Simulation summary

Crystal, Symmetry, Case, expt., Theory, Remark, Result
hcp Sc, #194, -, Debye temperature = 360 K (low-temperature value), PBEsol, -, elastic Debye temperature 379.2 K
ZrSiO4, #141, -, -, r²SCAN, -, magnetic moment 0.0 μB/atom
HfSiC2, #115, -, -, PBEsol, -, lattice constant a 3.285 Å; lattice constant c 4.793 Å; density 7.405 g/cm³; mean distance to the nearest neighbour 1.989 Å; shortest distance from C to its first shell of neighbours 1.941 Å; longest distance from C to its first shell of neighbours 2.133 Å
"Si: silicon with 4 H added, structure a4dc60", -, -, -, PBEsol, -, energy from the start -2.72 eV
Cs2HgNiCl6, #139, -, -, HSE06, -, calculated least direct gap 2.66 eV
Ir2B3, #12, -, -, PBE, -, volume 10 Å³/atom
(11-20) Cs6O2ICl surface, #187, 8.1 Å slab, -, HSE06@PBE, -, surface ionization energy 3.8 eV
Na3VO4, P-421c, -, -, "r²SCAN, of the electrons alone, at long wavelengths", -, refractive index 1.650; birefringence 0.013
LaThTe6, #38, -, -, vdW-DF3-opt2, -, calculated band gap 0.0 eV
antifluorite K2Se, Fm-3m, -, -, r²SCAN, -, bulk modulus 18 GPa
IrCu, P-6m2, -, -, LDA (VWN), -, "density of states within about 0.2 eV of the Fermi level 1.186 states/eV per atom; mean Fermi velocity 3.026 10⁵ m/s; Drude plasma energy (mean over directions) 6.062 eV; Drude plasma energy (in the basal plane) 6.749 eV; Drude plasma energy (along c) 4.376 eV; resistivity times mean free path, ρλ (mean over directions) 6.412 10⁻¹⁶ Ω m²"
YInN2, #166, keeping the ScInN2 lattice, -, PBEsol, doubtful, hole mass (harmonic mean over directions) 0.399 m_e
CaMg2SbN, P4/mmm, -, -, r²SCAN, -, magnetic moment 0.0 μB/atom
B1 YS, -, -, -, PBEsol, doubtful, resistivity at 300 K 20 μΩ cm
TiTaAl6, #65, -, -, r²SCAN, -, density of states within about 0.2 eV of the Fermi level 0.265 states/eV per atom
marcasite FeS2, #58, -, FeS2 (Pa-3): static permittivity = 24.11, r²SCAN, -, static dielectric constant 19
Ba2AlSbO6, #225, -, -, r²SCAN, -, density 6.81 g/cm³; energy above competing phases 14 meV/atom; cohesive energy 5.43 eV/atom
LuMoBO6, P21, -, -, HSE06, -, calculated band gap 4.2 eV
NiAgCu2, I4/mmm, -, -, MACE-MPA-0 (machine-learned potential), -, formation energy 0.1 eV/atom
Al2InN3, #164, -, -, PBEsol, without LO-TO splitting, highest zone-center phonon 701 cm-1
α-GaN, -, uniaxial strain ε = -1% along [0001], "unstrained GaN (2H, P63mc): band gap = 3.44 eV (direct)", PBE+rVV10L, -, calculated smallest direct gap 1.782 eV
K2Hg3Sn2F12, #12, -, -, "HSE06, on the structure from r²SCAN", -, electronic permittivity in HSE06 2.85
VIOF6, #2, -, -, HSE06, -, calculated least direct gap 3.30 eV
LiZrAs2, #129, -, -, r²SCAN, -, density 5.82 g/cm³; cohesive energy 4.18 eV/atom; states at Fermi level 0.32 per eV per atom